Experimental results

- CeMn2Ge2 (ThCr2Si2-type tetragonal, I4/mmm, 10 atoms per cell, 4 K, neutron powder diffraction): volume of the unit cell (measured) 184.2 Å³, or 18.42 Å³ per atom
- PuO2 (Fm-3m, Z = 4, 298 K): volume of the unit cell (measured) 157.1 Å³, or 13.09 Å³ per atom
- SiC (6H polytype, P63mc, 12 atoms per cell, single crystal, 300 K, single-crystal XRD): volume of the unit cell (measured) 124.3 Å³, or 10.36 Å³ per atom
- Ir3Ge7 (D8f, Im-3m, Z = 4): volume of the unit cell (measured) 666.5 Å³, or 16.66 Å³ per atom
- Ni11As8 (maucherite (tetragonal), P41212, Z = 4, 298 K, X-ray diffraction): volume of the unit cell (measured) 1029 Å³, or 13.54 Å³ per atom
- Y3Si2Cl5O6 (C2/m, Z = 4, diffraction): volume of the unit cell (measured) 1231 Å³, or 19.24 Å³ per atom
- EuFe2As2 (ThCr2Si2-type, I4/mmm, 10 atoms per cell, powder, 300 K, XRD): volume of the unit cell (measured) 185 Å³, or 18.50 Å³ per atom
- Li2Ca (P63/mmc, Z = 4, powder X-ray diffraction): volume of the unit cell (measured) 351.1 Å³, or 29.25 Å³ per atom
- AgAsSe3F6 (C2/m, 44 atoms per cell, 173 K, diffraction): volume of the unit cell (measured) 760.1 Å³, or 17.28 Å³ per atom
- MnSb (P63/mmc, Z = 2, diffraction): volume of the unit cell (measured) 86.28 Å³, or 21.57 Å³ per atom
- BaNiO3 (2H-BaNiO3 type, P63/mmc, 10 atoms per cell): volume of the unit cell (measured) 132 Å³, or 13.20 Å³ per atom
- BaYAgSe3 (Cmcm, Z = 4, diffraction): volume of the unit cell (measured) 632.6 Å³, or 26.36 Å³ per atom
- HfAl3 (I4/mmm, 16 atoms per cell, X-ray diffraction): volume of the unit cell (measured) 273 Å³, or 17.06 Å³ per atom
- CoH20C6N2O12 (P-1, 41 atoms per cell, 298 K, diffraction): volume of the unit cell (measured) 349.5 Å³, or 8.52 Å³ per atom
- PrNi5 (D2d, P6/mmm, 6 atoms per cell): volume of the unit cell (measured) 84.89 Å³, or 14.15 Å³ per atom
- RuSi (P213, Z = 4, powder): volume of the unit cell (measured) 103.9 Å³, or 12.98 Å³ per atom